Calculated properties

Formula & Space group & Theory & Result & expt. \\
\hline
Y(SeO3)F & P21/m & r²SCAN & dω/dP of the highest-frequency phonon 3.5 cm-1/GPa; Grueneisen coefficient of the highest-lying vibrational mode 0.23; bulk modulus 56 GPa & - \\
stillwellite-type SrBPO₅ & - & r²SCAN & dω/dP of the highest-frequency phonon 5.0 cm-1/GPa; Grueneisen coefficient of the highest-lying vibrational mode 0.40; smallest Gruneisen parameter of phonon modes at 50 cm-1 and above -0.5; bulk modulus 98 GPa & - \\
ordered Hf₀.₅Zr₀.₅O₂ & P4̄m2 & r²SCAN & dω/dP of the highest-frequency phonon 3.2 cm-1/GPa; Grueneisen coefficient of the highest-lying vibrational mode 0.90; smallest Gruneisen parameter of phonon modes at 50 cm-1 and above -1.59; bulk modulus 188 GPa & - \\
Bi₂TeSe₂ & R3m & r2SCAN+rVV10 & dω/dP of the highest-frequency phonon 2.5 cm-1/GPa; Grueneisen coefficient of the highest-lying vibrational mode 0.40; smallest Gruneisen parameter of phonon modes at 50 cm-1 and above 0.2; bulk modulus 30 GPa & - \\
YB₄ & P4/mbm & r²SCAN & dω/dP of the highest-frequency phonon 8.9 cm-1/GPa; Grueneisen coefficient of the highest-lying vibrational mode 1.32; smallest Gruneisen parameter of phonon modes at 50 cm-1 and above 0.37; bulk modulus 183 GPa & bulk modulus 185 GPa (powder, high-pressure X-ray diffraction) \\
AgAl(SeO4)2 & C2/m & r²SCAN & dω/dP of the highest-frequency phonon 4.9 cm-1/GPa; Grueneisen coefficient of the highest-lying vibrational mode 0.19; smallest Gruneisen parameter of phonon modes at 50 cm-1 and above -2.4; bulk modulus 37 GPa & - \\
Co₂TaB₄ & Immm & r²SCAN & dω/dP of the highest-frequency phonon 3.8 cm-1/GPa; Grueneisen coefficient of the highest-lying vibrational mode 1.42; smallest Gruneisen parameter of phonon modes at 50 cm-1 and above 1.38; bulk modulus 312 GPa & - \\
Gd2Sn2O7 & Fd-3m & r²SCAN & dω/dP of the highest-frequency phonon 5.3 cm-1/GPa; Grueneisen coefficient of the highest-lying vibrational mode 1.34; smallest Gruneisen parameter of phonon modes at 50 cm-1 and above 0.69; bulk modulus 185 GPa & bulk modulus 192.8 GPa (powder, ultrasonic resonance) \\